compound; space group; case; measured; theory; remark; result
CoGa2O4; Imma; -; -; r²SCAN+U; -; "maximum local spin magnetic moment μ_spin within a sphere 2.59 μB; E(best non-AM order) − E(best AM order) -5.4 meV per magnetic atom"
AgAs; P3̄m1; -; -; r2SCAN meta-GGA; -; "N(E) within ~0.2 eV of EF 0.368 states/eV per atom; Fermi-surface average of vF 7.441 10⁵ m/s; direction-averaged ωp 5.317 eV; intraband plasma frequency ωp (E ∥ ab) 5.148 eV; intraband plasma energy for polarisation parallel to the c axis 5.639 eV; bulk resistivity × MFP, directional mean 14.76 10⁻¹⁶ Ω m²"
C₁₅H₁₇Br₂FeN₂O₃; P1̄; -; -; r²SCAN+rVV10; -; "NN N–H separation 1.03 angstrom; NN H–C separation 1.08 angstrom; NN C–O separation 1.31 angstrom; NN N–C separation 1.34 angstrom; first-neighbor distance r(C–C) 1.38 angstrom; NN C–Br separation 1.90 angstrom"
NdRhGe; Pnma; -; -; r2SCAN meta-GGA; -; "ε2 at 0.5 eV excluding the intraband (Drude) term 43; ε2 at 0.75 eV excluding the intraband (Drude) term 41; ε2 at 1 eV excluding the intraband (Drude) term 37; ε2 at 1.25 eV excluding the intraband (Drude) term 23; ε2 at 1.5 eV excluding the intraband (Drude) term 18; ε2 at 2 eV excluding the intraband (Drude) term 17"
Cd2Zn2SeTe3; P3m1; -; -; Stillinger-Weber (force field); without LO-TO splitting; top zone-centre optical mode 290 cm-1
ordered Hf₀.₂₅Zr₀.₇₅S₂; R3̄m; -; -; r²SCAN+rVV10; -; "phonon free energy Fph(50 K) 40 meV per atom; phonon free energy Fph(100 K) 37 meV per atom; phonon free energy Fph(200 K) 21 meV per atom; phonon free energy Fph(298 K) -4 meV per atom; phonon free energy Fph(600 K) -123 meV per atom; phonon free energy Fph(1000 K) -339 meV per atom"
NbVMn; Imma; -; -; r²SCAN with spin–orbit coupling; -; "magnetocrystalline anisotropy coefficient 0.85 MJ/m³; magnetocrystalline energy 0.15 meV per magnetic atom"
Ti₁₀VBi₅; I422; -; -; r2SCAN meta-GGA; -; g(EF) 0.73 per eV per atom
Mg₃InGaO₆; R3m; -; -; r2SCAN meta-GGA; -; "root-mean-square displacement of Mg along one axis at 0 K 0.049 angstrom; root-mean-square displacement of In along one axis at 0 K 0.033 angstrom; root-mean-square displacement of Ga along one axis at 0 K 0.035 angstrom; root-mean-square displacement of O along one axis at 0 K 0.053 angstrom"
ordered GeTe₀.₂₅Se₀.₇₅; R3m; -; -; r²SCAN+rVV10; -; "polar double-well depth (upper bound) 35.7 meV per atom; energy of the nonpolar reference structure relative to the polar phase 35.7 meV per atom"
Ti₂FeIr₂CuAl₂; P4̄m2; 193Ir Mössbauer effect; -; r2SCAN meta-GGA; -; site-averaged isomer shift δIS (rel. to Ir metal) 1.34 mm/s
AuCr₂HS₄; P6̄m2; -; -; r2SCAN meta-GGA; -; average volume per atom 17.6 Å³/atom
MgO₂; Immm; -; MgO2 (Pa-3): optical gap 4.41 eV (nanostructure, UV-Vis absorption); r2SCAN meta-GGA; doubtful: two programs disagree under PBEsol; computed energy gap 2.26 eV
a-Sr₂₀Ti₂₀O₆₀; -; interstitial carbon atom; -; HSE06 hybrid DFT; "this method missed its lab check; a learned potential made the glass; only 3 of 6 sites gave a value"; "std. dev. over sites, vertical level vs. VBM, +3 → +2 0.20 eV; std. dev. over sites, vertical level vs. VBM, 0 → -1 0.03 eV"
LiPbLaSe₃; P2₁/m; -; -; r²SCAN+rVV10 shifted to the HSE06 gap; -; "computed onset energy in excess of the band gap Eg 0.43 eV; photon energy at which the direct absorption coefficient reaches 10 μm⁻¹ 3.03 eV; direct absorption coefficient at 589 nm 0.00 per μm; ideal solar cell efficiency η (thickness L = 0.5 μm, direct absorption) 9.8 %"
TaNiTe₂; P3m1; -; -; r²SCAN+rVV10; -; "on-site magnetic moment m_Ni 0.09 μB; on-site magnetic moment m_Ta 0.27 μB"
CoCuInSb; P2/m; in the unit cell of CoAuInSb; -; DFT-LDA; -; N(E) within ~0.2 eV of EF 0.716 states/eV per atom
La₂CuAu₃Zn₄; P4̄m2; -; -; r2SCAN meta-GGA; -; "colour parameter L* 81; a* value 4; color parameter b* 1; C*ab 4"
UCoGa; P-62m; -; -; r2SCAN meta-GGA; -; "electric field gradient Vzz at Ga -3.83 ×10²¹ V/m²; electric field gradient asymmetry η at the gallium nucleus 0.26; Ga quadrupolar coupling constant CQ (absolute value) 15.8 MHz; maximum gallium nuclear quadrupole resonance (NQR) frequency 8.00 MHz"
MnCrF₄; P2₁/c; -; -; r²SCAN+U shifted to the HSE06 gap; -; "refractive index for 589 nm light polarised at an angle of 29° to the a-axis 1.53; refractive index along the b axis at 589 nm 1.53; index of refraction at 589 nm for light polarized 48° from the c-axis 1.55"
PbZr₀.₅Sn₀.₅O₃–strontium stannate heterointerface (substrate: PbZr₀.₅Sn₀.₅O₃(001)); -; -; -; a dielectric-dependent hybrid with spin–orbit coupling; this method failed a lab check: barrier for electrons; conduction band step from PbZr₀.₅Sn₀.₅O₃ to SrSnO₃ -0.776 eV
Ta₃MoAu₂; Amm2; -; -; r2SCAN meta-GGA; -; formation energy from the elements -0.07 eV/atom
ordered Na₁.₅Li₀.₅TcO₃; C2/m; -; -; r2SCAN meta-GGA; -; "E above hull 0.0 meV per atom; atomization energy per atom 4.74 eV/atom; ρ_calc 4.76 g/cm^3"
Er₂Mg₂Ru; I4/mmm; -; -; r2SCAN meta-GGA; -; g(EF) 0.46 per eV per atom